cubic BaSc2Mg [Fm-3m, no. 225]
functional: rev-vdW-DF2
ΔEf: 0.33 eV/atom

monoclinic SrSe3 [Pc, no. 7]
functional: PET-OMAD-S (machine-learned potential)
remark: without LO-TO splitting
maximum zone-center phonon frequency (no LO-TO splitting): 251 cm^-1

tetragonal KLi2SrH5 [P4/mmm, no. 123]
functional: DFT-r2SCAN
mean atoms-in-molecules (AIM) charge on K: 0.80 e
mean atoms-in-molecules (AIM) charge on Li: 0.87 e
mean atoms-in-molecules (AIM) charge on Sr: 1.49 e
mean atoms-in-molecules (AIM) charge on H: -0.81 e

CaFe2O4-type SrY2O4
functional: DFT-r2SCAN
static dielectric constant ε0: 18.7
lab value: static permittivity = 15.4 (polycrystal, microwave measurement at 11 GHz)

ErCrO3 [Pnma]
functional: r²SCAN+U
mean on-site interatomic force constant (IFC) for Er: 237 N/m
mean on-site interatomic force constant (IFC) for Cr: 384 N/m
mean on-site interatomic force constant (IFC) for O: 217 N/m

CdC2H3PO3·H2O [Pmn21]
functional: r²SCAN+rVV10 and r²SCAN
piezoelectric stress coefficient e33 maximized over crystal orientation: 0.57 C/m²
magnitude of the hydrostatic piezoelectric coefficient dh: 13.9 pC/N
maximum g33 over all directions: 318 mV m/N
maximum k_t²: 9.0 %
peak electromechanical coupling k² of the shear thickness mode: 26.8 %
maximum e31,f of a clamped film: 0.74 C/m²

orthorhombic MgZr2Co2 [Immm, no. 71]
functional: DFT-r2SCAN
maximum spin moment within an atomic sphere: 0.97 μB

orthorhombic BaCoO3 [Cmcm, no. 63], (100) slab, 8.5 Å film
functional: DFT-HSE06
remark: doubtful
theoretical band gap: 1.56 eV

amorphous O62.5Al25Hf12.5, Mg atom occupying an Al site (MgAl), mean over sites
functional: DFT-HSE06
remark: this method missed its lab check; a learned potential made the glass; only 1 of 6 sites gave a value
vertical (Franck–Condon) -1 → 0 transition level above the VBM: -0.10 eV
-1 → 0 charge transition level below the conduction band bottom, atoms fixed in the relaxed structure of charge state -1: 5.83 eV

double perovskite Ba2MgMoO6
functional: DFT-r2SCAN
hull distance: 0.0 meV per atom
atomization energy per atom: 5.74 eV/atom
mass density: 6.14 g/cm3

BiOBr/GeS vdW heterojunction
functional: r²SCAN+rVV10
Eb: 13.54 meV/Å^2
interlayer distance: 3.374 Å
interface dipole (ID): -0.097 eV

orthorhombic BaSn [Cmcm, no. 63], electrons as charge carriers
functional: HSE06+SOC
300 K Seebeck coefficient when doped to 1e+18 carriers per cubic centimeter: -3 μV/K
300 K Seebeck coefficient when doped to 1e+19 carriers per cubic centimeter: -3 μV/K
300 K Seebeck coefficient when doped to 1e+20 carriers per cubic centimeter: -4 μV/K
300 K Seebeck coefficient when doped to 1e+21 carriers per cubic centimeter: -13 μV/K